We ran GGA-PBEsol on AgNbO₃ (silver niobium oxide) (space group R3c, rhombohedral) and found that its theoretical bandgap energy is 1.78 eV. As measured, AgNbO3 (perovskite) has a band gap of 2.8 eV.

We ran BEEF-vdW on SmPdCu4 (space group R3m) and found that its mass per unit volume is 8.76 g/cm^3 and its D(EF) is 0.58 per eV per atom.

When TaI₃Br (space group Pm, monoclinic) is calculated with r2SCAN+rVV10, the volume is 34.9 Å^3/atom.

When K₂CoIO₆ (space group R3, rhombohedral) is calculated with r2SCAN+rVV10, the volume is 13.7 Å^3/atom.

We ran GW (G0W0@r2SCAN) on Li₂MgSiO₄ (lithium magnesium orthosilicate) (space group I-42m, tetragonal) (start: r²SCAN) and found that its theoretical bandgap energy is 8.31 eV.

We ran r2SCANh on Li₂ZnO₂ (space group I-4, tetragonal) and found that its theoretical minimum direct band gap is 3.95 eV, its mass per unit volume is 3.86 g/cm^3 and its formation energy ΔEcp relative to the most competing phases is 46 meV atom⁻¹.

We ran r²SCAN on GdFe₃CoB (space group P6/mmm, hexagonal) and found that its mass per unit volume is 8.27 g/cm^3, its formation energy ΔEcp relative to the most competing phases is 78 meV atom⁻¹, its cohesive energy Ec is 4.98 eV per atom and its D(EF) is 0.79 per eV per atom.

We ran LDA+U on Mg2SiO4 (space group Fd-3m) and found that its volume is 9.1 Å^3/atom. When it is measured, the volume is 9.36 Å³/atom (diffraction).

We ran LDA on Ga₂S₃ (gallium sesquisulfide) (space group R-3c, rhombohedral) and found that its average electron effective mass is 0.08 m0.

When WO₂Cl₂ (tungsten dioxydichloride) (space group Cc, monoclinic) is calculated with the Bethe-Salpeter equation (on r2SCAN's bands), the BSE-calculated electron–hole binding energy of the lowest-lying spin-singlet exciton is 0.766 eV, the energy of the first bright exciton relative to the lowest singlet exciton is 323 meV, the total oscillator strength of the lowest bright exciton is 0.38 per nm³, the first bright exciton's oscillator strength in its most strongly absorbed polarisation is 1.1 per nm³ and the ΔEST is 460.7 meV.

When ordered Ta₀.₅Nb₀.₅C (space group P-3m1, trigonal) is calculated with r²SCAN, the softest optical mode frequency at q = 0 (negative if unstable) is 93.18 cm^-1, the phonon contribution to the basal-plane electrical resistivity at 300 K is 40.48 μΩ·cm, the c-axis electron-phonon resistivity at 300 K is 20.93 μΩ·cm, the electron-phonon coupling parameter is 0.633 and the conduction-electron mean free path at 300 K is 4.005 nm.

When KRuO₃ (space group P6₃/mmc, hexagonal) is calculated with r²SCAN, the formation energy ΔEcp relative to the most competing phases is -2 meV atom⁻¹.

We ran Boltzmann equation in r2SCAN on BaB₂S₄ (space group I422, tetragonal) (temperature: 300) and found that its r2SCAN BTE lattice thermal conductivity at 300 K, averaged over x, y and z is 8.89 W/(m K), its lattice thermal conductivity along the least conductive direction at 300 K (r2SCAN) is 3.09 W/(m K), its maximum-to-minimum directional phonon thermal conductivity ratio at 300 K from the r²SCAN functional is 6.6, its average frequency-normalised phonon broadening at 300 K at the r2SCAN level is 1.6 % and its relative coherence contribution to the lattice thermal conductivity at 300 K (BTE, r2SCAN) is 3 %.

When PaZn₂Al₂ (space group I4/mmm, tetragonal) is calculated with r²SCAN, the enthalpy of formation is -0.24 eV per atom.

We ran r²SCAN on LiRh (space group Pm-3m, cubic) and found that its volume is 12.0 Å^3/atom.

When Rb₂Pt (space group Fm-3m, cubic) is calculated with rev-vdW-DF2, the mass per unit volume is 5.07 g/cm^3.

When LiYCSe (space group C2/m, monoclinic) is calculated with PBEsol with the coupling to phonons, the Sommerfeld coefficient is 3.67 mJ/(mol K²).

We ran GGA-PBE on Tb2TiB6 (space group P6/mmm) and found that its volume is 10.9 Å^3/atom.

When zinc-blende ZnS (space group F-43m, cubic) is calculated with GGA-PBEsol, the volume is 19.1 Å^3/atom. When it is measured, the volume is 20.51 Å³/atom (diffraction).

We ran r²SCAN on YMg₂ZnN₃ (space group P6₃/mmc, hexagonal) (temperature: 300) and found that its maximum directional lattice thermal conductivity at 300 K from the Boltzmann transport equation with r2SCAN is 14.90 W/(m K), its average lattice thermal conductivity κL at 300 K without isotope scattering (Boltzmann transport equation, r2SCAN) is 13.20 W/(m K), its Γ_4ph/Γ_total of heat-carrying phonons at 300 K (r2SCAN, BTE) is 4 % and its mean free path above which phonons carry half of the heat at 300 K (Boltzmann transport, r²SCAN) is 43.3 nm.

When Cs2LiSbCl6 (space group Fm-3m) is calculated with r2SCAN+rVV10, the mass per unit volume is 3.57 g/cm^3, the formation energy ΔEcp relative to the most competing phases is -3 meV atom⁻¹ and the cohesive energy Ec is 3.25 eV per atom.

We ran GGA-PBE on hexagonal cadmium(II) sulfide and found that its average electron effective mass is 0.13 m0. As measured, it has an electron mass of 0.21 m_e (wurtzite, 300 K).

We ran Stillinger-Weber (force field) on CdHgZn2S4 (space group P3m1) (-1.2% biaxial strain in the (0001) plane) and found that its softest optical mode frequency at q = 0 (negative if unstable) is 44.03 cm^-1.

We ran phonons alone in r2SCAN, at 300 K on PtIn2 (space group Fm-3m) and found that its electron MFP at 300 K is 17.4 nm.